compound; space group; system; measured; method; remark; result
Bi3NbO7; C2221; electrons; -; r2SCAN + SOC; -; "thermoelectric power at 600 K and a carrier density of 1e+18 cm⁻³ -649 μV K⁻¹; thermoelectric power at 600 K and a carrier density of 1e+19 cm⁻³ -452 μV K⁻¹; thermoelectric power at 600 K and a carrier density of 1e+20 cm⁻³ -268 μV K⁻¹; thermoelectric power at 600 K and a carrier density of 1e+21 cm⁻³ -120 μV K⁻¹"
Sn2Pt9Zr; P4/mmm, no. 123; -; -; r²SCAN; -; "free-carrier plasma energy without interband screening 1.99 eV; minimum principal-axis bare plasma energy ħω_p,min 1.75 eV; lowest plasmon energy 22.78 eV; total solar absorptance of an opaque surface 42 %; visible transmittance T_vis at a film thickness of 10 nm 11 %; spectral width of the hyperbolic regime 0.00 eV"
Sc6Ge2Se3S; C2/m, no. 12; -; -; r²SCAN; -; "Sc 3d orbital occupancy per atom 1.8; DOS-weighted average of E − EF over occupied Sc 3d states -3.00 eV; Ge 4s orbital occupancy per atom 1.4; DOS-weighted average of E − EF over occupied Ge 4s states -8.74 eV; Ge 4p orbital occupancy per atom 3.4; DOS-weighted average of E − EF over occupied Ge 4p states -2.18 eV"
AlFeO3; Pna2_1, no. 33; T = 300 K; -; r2SCAN+U; -; "ω at 50% κph accumulation (100 nm grains) 99 cm^-1; ω at 90% κph accumulation (100 nm grains) 236 cm^-1"
PtTe2 on ZnPS3; -; -; -; r2SCAN+rVV10 with HSE06 band edges; -; CBO (PtTe2 relative to ZnPS3) -0.532 eV
Fe2GeAs3; P2_1, no. 4; -; -; r²SCAN; -; calculated Eg 0.00 eV
Sn2NdBaS6; Pmc2_1, no. 26; -; -; HSE06; 4f levels left out; calculated Eg 0.97 eV
VCr3Na4O8; R-3m, no. 166; -; -; r2SCAN+U; -; maximum spin moment within an atomic sphere 2.45 μ_B
gallium phosphide (GaP); -; Zn_Ga–Si_Ga pair; -; HSE06; -; total magnetization for charge state q = 0 0 μ_B
Ti2NiPd; P4mm; -; -; SCAN; doubtful: it includes the strain energy of another functional's geometry; formation enthalpy -0.44 eV atom⁻¹
Sr3P4; Fdd2, no. 43; temperature: 900, bands: hse06, carriers: holes, doping: 19; -; strained cells' stresses (r2SCAN); -; longitudinal modulus used as AMSET input 84 GPa
Tm2YbS4; Pnma; -; -; r²SCAN; -; "shear modulus G 39.8 GPa; tensile modulus 101 GPa; lateral contraction ratio ν 0.27; ρ 6.77 g cm⁻³; bulk modulus −V(∂P/∂V) 73.5 GPa; universal elastic anisotropy (AU) 0.44"
PtRhNiCr; Pmmm, no. 47; -; -; r2SCAN + SOC; -; magnetic polarization J (spin only) 0.32 T
PrKSiS4; P2_1, no. 4; T = 600 K; -; r2SCAN+rVV10; -; "frequency below which phonons contribute 50% of κL 32 cm^-1; frequency below which phonons contribute 90% of κL 193 cm^-1"
CuC3NH4I; P-1, no. 2; -; -; r2SCAN+rVV10; -; "⟨V_Bader⟩(N) 12.8 Å3; ⟨V_Bader⟩(H) 6.2 Å3; ⟨V_Bader⟩(Cu) 14.3 Å3; ⟨V_Bader⟩(C) 9.1 Å3; ⟨V_Bader⟩(I) 43.8 Å3"
CuY3O6; P-1, no. 2; point defect Cu_i; -; HSE06; further charges may be stable; "transition level ε(3+/2+) measured from the VBM 0.06 eV; transition level ε(3+/2+) measured down from the CBM 2.20 eV"
PuSb; Fm-3m; -; saturation moment per atom = 0.34 μB (single crystal, 5 K, SQUID magnetization); HSE06; -; magnetic moment per atom 2.54 μB per atom
SrMgAg2Ge; Imm2; -; -; r²SCAN; -; "4d-projected local density of states at the Fermi level per eV per strontium atom 0.58; 4d-projected local density of states at the Fermi level per eV per silver atom 0.063; 4s-projected local density of states at the Fermi level per eV per germanium atom 0.035; 4p-projected local density of states at the Fermi level per eV per germanium atom 0.75"
Co2YGe2; I4/mmm, no. 139; -; -; r²SCAN; -; formation enthalpy -0.56 eV atom⁻¹
Co3HfB; Pm-3m, no. 221; -; -; rSCAN; -; volume 11.2 Å^3/atom
SnSiO3; R-3; -; -; r2SCAN+rVV10; -; elastic modulus c15 -8.6 GPa
niobium oxytriiodide (NbOI3); C2, no. 5; -; -; r2SCAN+D3(BJ); -; volume 31.6 Å^3/atom
CdSnAs2(100) on a CdSnP2(100) substrate, lattice match 2; -; -; -; r2SCAN+rVV10; not checked against measurements; "VBO (CdSnAs2 relative to CdSnP2) 0.29 eV; CBO (CdSnAs2 relative to CdSnP2) -0.54 eV"
CuPtLa2Ge4; Amm2, no. 38; -; -; r²SCAN; metallic, and in good metals electrons carry most of the heat; "ratio of bulk to shear moduli (K/G) 1.98; longitudinal wave velocity 4.41 km/s; shear wave velocity 2.42 km/s; mean sound speed 2.70 km/s; Debye temperature θD 293 K; κL,min 0.68 W m-1 K-1"